NbCoGe (Pnma); r²SCAN; E_f: -0.42 eV per atom
wurtzite ZnS (P63mc), -0.8% biaxial strain in the (0001) plane; PET-OMat-S (machine-learned potential); energy relative to the unstrained structure: 1.234 meV per atom; direction-averaged in-plane stress σ_ip (positive for tension): -1.217 GPa
Co2CrCl6 (Pnnm); r2SCAN+U+rVV10; largest altermagnetic splitting between spin-up and spin-down bands: 0.27 eV; mean altermagnetic spin-splitting energy ⟨ΔE⟩: 0.114 eV
CuHfTaS5 (P2_1/m); r2SCAN+rVV10, averaged at 300 K; ⟨m_h*⟩: 1.14 mₑ
BeAlWN3 (P3m1); r²SCAN; net magnetic moment μ: 0.00 μB/atom
CsCuH2 (C2/c); HSE06; calculated minimum direct energy gap: 2.32 eV
calcite CaCO3 (R-3c), +3% axial strain along [0001] at fixed cross-section; PET-OMAD-S (machine-learned potential); energy relative to the unstrained structure: 2.786 meV per atom; uniaxial normal stress (compression negative): 2.393 GPa
ZnSe (Cmc2_1); PBEsol; shear modulus (VRH average): 28.20 GPa; Hill-averaged Young's modulus: 73.89 GPa; max. Γ phonon freq. (computed cell): 218.3 cm-1; Poisson's ratio from the Hill-averaged bulk and shear moduli: 0.310; longitudinal sound speed in the polycrystalline material: 4.378 km/s; S-wave velocity of the polycrystalline material: 2.297 km/s; vs expt.: ZnSe (F-43m): shear modulus 28.9 GPa (polycrystal, ultrasonic pulse-echo overlap), Young's modulus 70 GPa (polycrystal, CVD), longitudinal speed of sound 4.37 km/s, transverse speed of sound 2.46 km/s; ZnSe (zinc blende, F-43m): Poisson's ratio 0.28